crystal	symmetry	case	measured	functional	remark	result
Ca4RhP	P4/mmm	-	-	r2SCAN	-	d(log moment)/d(log volume) 0.03; inverse volume compressibility 42.5 GPa
PaBa2Na3S6	C2/m	-	-	r²SCAN+rVV10	-	Vzz(Ba) 6.86 ×10²¹ V/m²; asymmetry parameter of the electric field gradient at Ba 0.42; magnitude of the Ba quadrupole coupling constant 39.2 MHz; highest Ba NQR frequency 20.2 MHz; Vzz(Pa) -5.30 ×10²¹ V/m²; asymmetry parameter of the electric field gradient at Pa 0.03
hafnon (HfSiO4)	-	-	density = 7 g/cm³ (hafnon, zircon type), formation enthalpy = -2050 kJ/mol (powder, 298 K, drop solution calorimetry)	r2SCAN	-	energy above the hull (EAH) 0.0 meV/atom; cohesive energy 7.18 eV/atom; theoretical density 6.95 g/cm^3; SOC-corrected formation energy -3.448 eV/atom
AmBr2F	Cm	-	-	r²SCAN+rVV10 shifted to the HSE06 gap	-	long-wavelength refractive index 1.93; high-frequency dielectric constant 3.73; optical constant n at 589 nm 2.02; optical anisotropy Δn in the long-wavelength limit 0.037; 589 nm birefringence 0.084; E_onset (direct absorption, α = 1/μm) 2.55 eV
orthorhombic Sb2Se3	Pnma	point defect Te_Sb, Wyckoff position 4c at (0.25, 0.25, 0.44), growth conditions giving the defect its lowest formation energy	-	r²SCAN+rVV10 with HSE06 band edges	further charges may be stable; The perfect crystal gains by a distortion that a defect or a carrier set off in another calculation, so it is probably unstable at 0 K, and these numbers are for the undistorted form	defect formation energy ΔHD,q (q = +1, EF = EV) 0.74 eV; defect formation energy ΔHD,q (q = -1, EF = EV) 1.90 eV
BaSrW2O8	I-4	-	-	PBEsol	-	lowest zone-center optical phonon frequency (negative if imaginary) 62.49 cm-1; relative permittivity εr (electronic contribution, averaged over directions) 3.585; orientationally averaged refractive index in the long-wavelength limit 1.893; optical anisotropy Δn (ne − no) 0.007
Ta2As3	C2/m	start: HSE06	-	G0W0@HSE06 with spin-orbit coupling	-	G0W0 class margin 0.09 eV
Pt5Ir	C2/m	at 16 GPa	-	LDA	-	DOS within ~0.2 eV of EF 1.491 states/eV per atom
ordered CdSn0.5Ge0.5As2	I-4	-	-	HSE06	-	calculated smallest direct gap 0.41 eV
PtLi2O2	Immm	temperature: 300	-	HSE06	-	highest principal lattice thermal conductivity at 300 K from the Peierls–Boltzmann equation with the HSE06 hybrid functional 27.02 W/mK; κL,avg (300 K, isotopically pure, BTE, HSE06) 14.84 W/mK; relative contribution of four-phonon processes to the scattering of heat-carrying modes at 300 K, from the Boltzmann transport equation with HSE06 13.0 %; Λ50 at 300 K (phonon BTE, HSE06) 28.5 nm; κ_lat (a axis, 300 K, HSE06 BTE) 27.02 W/mK; κ_lat along the b axis at 300 K from the phonon Boltzmann equation in HSE06 7.43 W/mK
PtPdMg4Si2	P-6m2	-	-	r2SCAN	-	ε2^inter(0.5 eV) 17; ε2^inter(0.75 eV) 11; ε2^inter(1 eV) 6.1; ε2^inter(1.25 eV) 6.4; ε2^inter(1.5 eV) 9.9; ε2^inter(2 eV) 20
RhHoSr3O6	R-3c	for T = 600 K	-	r2SCAN	-	cubic-to-harmonic force ratio in percent at classical thermal displacements 20; four-phonon share of heat-carrying phonon scattering in per cent 9; percentage contribution of tunneling to thermal conductivity 18
Co4Ca3As4	I-43m	-	-	r2SCAN	-	rigidity modulus 53.8 GPa; elastic modulus (E) 136 GPa; Poisson ratio (ν) 0.26; theoretical density 5.70 g/cm^3; inverse volume compressibility 94.8 GPa; universal anisotropic index 0.07
CeNF	R-3m	-	-	r²SCAN shifted to the HSE06 gap	-	calculated absorption threshold measured from the band-gap energy 0.14 eV; E_onset (direct absorption, α = 10/μm) 2.31 eV; direct-transition absorption coefficient α(589 nm) 0.00 per μm; ideal solar cell efficiency η (thickness L = 0.5 μm, direct absorption) 17.2 %
UMgBa2Se5	Cmc21	-	-	r²SCAN+rVV10	-	cell volume per atom 29.6 Å³/atom
Y2S6O21	P-1	-	-	r²SCAN shifted to the HSE06 gap	-	refractive index at 589 nm for light polarized at 34° to a 1.64; principal refractive index at 589 nm (axis inclined 28° to c) 1.64; refractive index for 589 nm light polarised at an angle of 17° to the b-axis 1.66